formula, symmetry, case, method, remark, result, experiment
Zr2SbAs, P63/mmc, -, r²SCAN, -, As 4s orbital occupancy per atom 1.5; normalized first moment of the occupied As 4s projected density of states about EF -11.97 eV; As 4p orbital occupancy per atom 3.7; normalized first moment of the occupied As 4p projected density of states about EF -4.04 eV, -
Ga4AlBN6, R3, -, r²SCAN, -, wavenumber of the lowest-lying optical phonon at the Brillouin zone centre (negative if imaginary) 165.7 1/cm; mean clamped-ion dielectric constant 5.165; orientationally averaged refractive index in the long-wavelength limit 2.273; refractive index difference ne − no 0.060, -
W₂Se₃S, P-6m2, -, r2SCAN+rVV10 and r2SCAN, signs depend on the cell's orientation, piezoelectric charge constant (d22) 0.0 pC/N, -
GaNiFeNb, I-4m2, "(1 0 0) face, 5.8 Å film", r2SCAN+rVV10, -, vacuum work function 4.34 eV, -
ZrCuKSe₃, Cmcm, electron self-trapping, r²SCAN, no self-trapped carrier was found, trapping energy E_trap 0.00 eV, -
WMnF₆, R-3, -, r2SCAN+U and HSE06, -, static k value 6.1, -
PbMg₂SrTe₄, P2/m, -, SevenNet-l3i5 (machine-learned potential), -, wavenumber of the lowest-lying optical phonon at the Brillouin zone centre (negative if imaginary) 27.08 1/cm, -
Pt₅FeV₂, Cmmm, -, TM, doubtful, net magnetic moment μ 0.18 Bohr magnetons per atom, -
YNb3O6, P6322, (11-21) surface, r²SCAN, may be polar, γ_surf 1.97 J m-2, -
GaScSe₂O₆F₂, Pm, -, DSH, -, calculated direct band gap 6.871 eV, -
V₂NaO₄, Pmmn, -, r2SCAN+U, -, average volume per atom 11.9 Å3/atom, "V2NaO4 (C2/c): volume = 11.58 Å³/atom (293 K, diffraction)"
Ir₃HoB₂, P6/mmm, -, r²SCAN, 4f moments left out, net magnetic moment μ 0.00 Bohr magnetons per atom, -